Simulation summary

Calculations on La3Ru4Ge4 [I-43m] with r²SCAN yield an elastic constant C11 of 194 GPa, an elastic constant C12 of 96.8 GPa and an elastic constant C44 of 40.9 GPa.
Calculations on Li2SnTeO6 [Pnn2] with r2SCAN shifted to the HSE06 gap yield a direct absorption onset at α = 1 μm⁻¹ of 4.85 eV, a calculated absorption threshold measured from the band-gap energy of 0.64 eV, a direct absorption onset at α = 10 μm⁻¹ of 5.48 eV, a direct optical absorption coefficient α at λ = 589 nm of 0.00 per μm and a photovoltaic efficiency limit of a 0.5 μm film from direct optical transitions of 0.0 %.
Calculations on Rb2CePd3S6 [Fmmm] with HSE06 yield a calculated direct band gap of 1.78 eV and a calculated band gap with SOC of 1.67 eV.
Calculations on C6H4F8N2O6 [P-1] with HSE06+D3 yield a calculated electronic band gap of 6.35 eV.
With PBEsol, we obtain for Au3AgZn4 [R-3m] (at 10 gigapascals) a lowest ω_opt(Γ) (< 0 if imaginary) of 55.69 1/cm.
With the RPA on formation and cohesion (on r2SCAN's orbitals), we obtain for Fe11Co5 [P4/mmm] a RPA cohesive energy of 4.27 eV/atom.
Calculations on MnFe2Ge2 [Pmma] with r²SCAN yield a Mn-site Vzz of 4.61 ×10²¹ V/m², a Mn quadrupolar asymmetry parameter ηQ of 0.66, an absolute value of the nuclear quadrupole coupling constant of manganese of 36.8 MHz and a frequency of the uppermost Mn NQR line of 10.3 MHz.
Calculations on Cs2MnCl6 [Fm-3m] with r2SCAN+U+rVV10 yield a highest magnetic moment on any atom of 3.17 Bohr magnetons, a magnetization of 0.00 T and a magnetic energy difference ΔE = E_other − EFM (lowest-energy other order) of -2 meV per magnetic atom.
In the lab, unstrained La2CuO4 (Cmce) shows a volume of 13.63 Å³/atom (diffraction). Calculations on La2CuO4 [Cmce] (+3% uniaxial strain along [010]) with r²SCAN yield a mean atomic volume of 13.8 Å³/atom.
Calculations on CaIrO4 [C2/c] with r²SCAN yield a net magnetic moment μ of 0.00 Bohr magnetons per atom.
Calculations on the O-O pair (O_{i}–O_{i}) in 4H-SiC with r²SCAN yield a metastable (1+/0) donor level above the valence band of 0.06 eV and a metastable (1-/2-) double acceptor level above the valence band of 0.78 eV.
With r²SCAN, we obtain for CoSbS [P213] (at 300 K) a percentage ratio of third-order to harmonic forces under classical thermal sampling of 13, a 100 × τ_4ph⁻¹/τ_total⁻¹ for heat-carrying modes of 3 and a percentage of lattice thermal conductivity from wave-like tunnelling of 1.
Calculations on sulvanite-type Cu3TaS4 [P-43m] with r²SCAN yield a ρ_calc of 5.01 g/cm3, an energy relative to the most stable decomposition products of -64 meV/atom and an atomisation energy per atom of 4.65 eV/atom.
Calculations on free carriers (electrons) in InTaO4 [C2/m] with r2SCAN+SOC yield a 600 K Seebeck coefficient when doped to 1e+18 carriers per cubic centimeter of -545 μV K⁻¹, a 600 K Seebeck coefficient when doped to 1e+19 carriers per cubic centimeter of -348 μV K⁻¹, a 600 K Seebeck coefficient when doped to 1e+20 carriers per cubic centimeter of -167 μV K⁻¹ and a 600 K Seebeck coefficient when doped to 1e+21 carriers per cubic centimeter of -60 μV K⁻¹.
With r²SCAN, we obtain for TaPtCu [Pnma] (remark: the magnetic order is undecided) a highest magnetic moment on any atom of 0.40 Bohr magnetons, a magnetization of 0.20 T, an abs(P(EF)) of 24 % and a magnetic energy difference ΔE = E_other − EFM (lowest-energy other order) of 3.4 meV per magnetic atom.
With r2SCAN+rVV10, we obtain for monoclinic RbTaO3 a ΔHf of -2.90 eV/atom.